Simulation summary

Calculations on Cs2O in P-3m1, #164 with r2SCAN+rVV10 yield a volume per atom of 32 Å³ per atom. As measured, Cs2O (R-3m) has a volume of 33.10 Å³/atom (diffraction). With r2SCAN+rVV10 with HSE06 band edges, we obtain for In-site Cd in zinc-blende InAs in F-43m, #216 (Δμ at the growth limit of lowest defect ΔHf) a defect formation energy E^f for a mid-gap Fermi level of 0.53 eV. With r2SCAN with spin–orbit coupling, we obtain for MgZn3Se4 in I-42m, #121 a valence-band ΔSO of 0.37 eV, a spin-splitting energy ΔE (VB) of 0.00 meV and a spin splitting of the conduction band of 0.00 meV. With r²SCAN, we obtain for Ta4SnGeC2 in P-6m2, #187 a density of states at the Fermi energy of 0.34 per eV per atom. Calculations on Mg3Ag2Au2 in C2/m, #12 with r²SCAN yield a 4d-projected electron count per Ag site in the occupied bands of 9.9, an Ag 4d-band center vs. EF (occupied states) of -5.09 eV, a 5d-projected electron count per Au site in the occupied bands of 9.8 and an Au 5d-band center vs. EF (occupied states) of -5.03 eV. With HSE06, we obtain for Sn-site Na adjacent to a missing Sn atom in α-SnO in P4/nmm, #129 an association energy for Na_Sn[-1] + v_Sn[-2] ⇌ (Na_Sn-v_Sn)[-3] (> 0 is attractive) of -0.17 eV. With r²SCAN, we obtain for VW2Si6 in C222, #21 an orbital-resolved DOS at EF for V 3d (eV⁻¹ per V atom) of 0.82, an orbital-resolved DOS at EF for W 5d (eV⁻¹ per W atom) of 0.46 and an orbital-resolved DOS at EF for Si 3p (eV⁻¹ per Si atom) of 0.039. Calculations on LaZnAsO in R-3m, #166 with r²SCAN yield a mean phonon frequency ⟨ω⟩ for La atoms of 130 cm⁻¹, a mean phonon frequency ⟨ω⟩ for Zn atoms of 138 cm⁻¹, a mean phonon frequency ⟨ω⟩ for As atoms of 165 cm⁻¹ and a mean phonon frequency ⟨ω⟩ for O atoms of 329 cm⁻¹.